{"formula": "rock salt scandium nitride", "xc": "PBE", "bulk modulus B [GPa]": 199, "experiment": "bulk modulus = 221 GPa (powder, synchrotron XRD in a diamond anvil cell to 53.9 GPa)"}
{"formula": "ScInN2", "sg": "P4/nmm", "xc": "MACE-MPA-0 (machine-learned potential)", "bulk modulus B [GPa]": 165}
{"formula": "EuCo2Ge2", "sg": "I4/mmm, tetragonal", "xc": "r²SCAN", "bulk modulus B [GPa]": 99}
{"formula": "Si2CNF", "sg": "P3m1, trigonal", "xc": "r2SCAN+rVV10", "bulk modulus B [GPa]": 95}
{"formula": "digallium pentatelluride", "sg": "I4/m, tetragonal", "case": "no spin", "xc": "r²SCAN", "bulk modulus B [GPa]": 19}
{"formula": "CuAu-ordered GaAlAs2", "sg": "P-4m2", "xc": "PBEsol", "bulk modulus B [GPa]": 71}
{"formula": "Cd3HgTe4", "sg": "P-43m, cubic", "xc": "PBEsol", "bulk modulus B [GPa]": 42}
{"formula": "TiNbMoC2", "sg": "R3m, rhombohedral", "xc": "PBEsol", "bulk modulus B [GPa]": 244}
{"formula": "Nb2Ni3Ga", "sg": "P6_3/mmc, hexagonal", "xc": "PBE", "bulk modulus B [GPa]": 193}
{"formula": "magnesium germanium nitride", "sg": "R-3m, rhombohedral", "case": "-1.5% biaxial strain in the (0001) plane", "xc": "PBEsol", "bulk modulus B [GPa]": 222}
{"formula": "LaCu2", "sg": "P6/mmm, hexagonal", "xc": "PBE", "bulk modulus B [GPa]": 67}
{"formula": "In2AlPAs2", "sg": "I-4m2, tetragonal", "xc": "SevenNet-0 (machine-learned potential)", "bulk modulus B [GPa]": 58}